First-principles data

Y₂NiIr₃Ga₄ (P4̄m2, no. 115) by DFT-r2SCAN -> volume per atom 17.4 Å3/atom
lithium hexafluoroarsenate (LiAsF₆) (C2/m, no. 12) by PET-MAD-S 1.6 (machine-learned potential) -> min. optical phonon freq. at Γ (imag. as negative) -54.85 cm⁻¹
C4H7I2NS2 (Cc) by r2SCAN+rVV10 -> E_hull 154 meV atom⁻¹, cohesion energy 3.91 eV/atom, ρ 2.73 g/cm³, ΔEf with SOC -0.095 eV/atom
VW4Mo2 (P-1) by DFT-r2SCAN -> shear modulus 136 GPa, modulus of elasticity in tension 353 GPa, ν 0.30, ρ 15 g/cm³, K 289 GPa, universal anisotropy factor AU 0.12
BaRhCu2 (R3m), neutral Ba vacancy, 32-atom cell by SG4 (remark: doubtful: the average over energy may be far from the value at the Fermi level itself, and can even change the other way) -> electronic DOS in a window of about ±0.4 eV centered on the Fermi energy 0.572 states/eV per atom
YAgMgF6 (P42nm), Y on Mg's site by r2SCAN with HSE06 band edges -> spectral width of the emission at T = 300 K (h⁺ capture, initial q = -1) 0.67 eV
BVO (BiVO₄) (C2, no. 5) by r2SCAN shifted to the HSE06 gap -> long-wavelength limit of the optical refractive index n∞ 2.12, optical dielectric constant 4.51, RI at 589 nm 2.19, long-wavelength Δn 0.197, Δn at 589 nm 0.219, Abbe value 23 [expt.: BiVO4 (phase not stated): refractive index 2.45 (single crystal, at 670 nm, mean refractive index)]
alpha-uranium oxytetrafluoride by DFT-r2SCAN -> vibrational free energy at 50 K 49 meV atom⁻¹, vibrational free energy at 100 K 45 meV atom⁻¹, vibrational free energy at 200 K 27 meV atom⁻¹, vibrational free energy at 298 K 0.0 meV atom⁻¹, vibrational free energy at 600 K -121 meV atom⁻¹, vibrational free energy at 1000 K -338 meV atom⁻¹
Sc₂Mg₂Ag₂AuTl (P4̄m2, no. 115) by DFT-r2SCAN -> Im ε_inter at ħω = 3 eV 15, Im ε_inter at ħω = 5 eV 7.4
PbAt₂, isolated sheet, two layers, parallel, At over Pb by HISS+SOC -> calculated lowest direct bandgap 1.179 eV
ScTaRu (Cmcm) by DFT-r2SCAN -> Im ε_inter at ħω = 3 eV 16, Im ε_inter at ħω = 5 eV 13
Sr₃SiO (Pm3̄m, no. 221), on the lattice of Ca3SiO by vdW-DF-C09 -> calculated band gap Eg 0.00 eV [expt.: unstrained Sr3SiO (Pnma): band gap 0.84 eV (powder, diffuse reflectance)]